Calculations on W7Ti (P-4m2) with PET-MAD-S 1.6 (machine-learned potential) yield an enthalpy of formation of 0.0 eV atom⁻¹.
Calculations on AlBr₆Cs₂Li (Fm3̄m) with r2SCAN+rVV10 yield an enthalpy of formation of -1.7 eV atom⁻¹.
Calculations on orthorhombic potassium metaniobate with MS2 yield an enthalpy of formation of -2.6 eV atom⁻¹. When it is measured, the formation enthalpy is -1336 kJ/mol (orthorhombic perovskite, powder, 298 K, oxide melt solution calorimetry with thermochemical cycle).
With r2SCAN+rVV10, we obtain for BiBrCdO₂ (Amm2) an enthalpy of formation of -1.3 eV atom⁻¹.
With r2SCAN+rVV10, we obtain for In4Te4SeS (P1) an enthalpy of formation of -0.5 eV atom⁻¹.
Calculations on BaAl2TeI6 (P1) with r2SCAN+rVV10 yield an enthalpy of formation of -1.1 eV atom⁻¹.
With HSE06, we obtain for NaYS2 (P63mc) an enthalpy of formation of -2.0 eV atom⁻¹.
With PBEsol, we obtain for ordered CaSnSi₀.₅Ge₀.₅O₅ (C2) an enthalpy of formation of -2.4 eV atom⁻¹.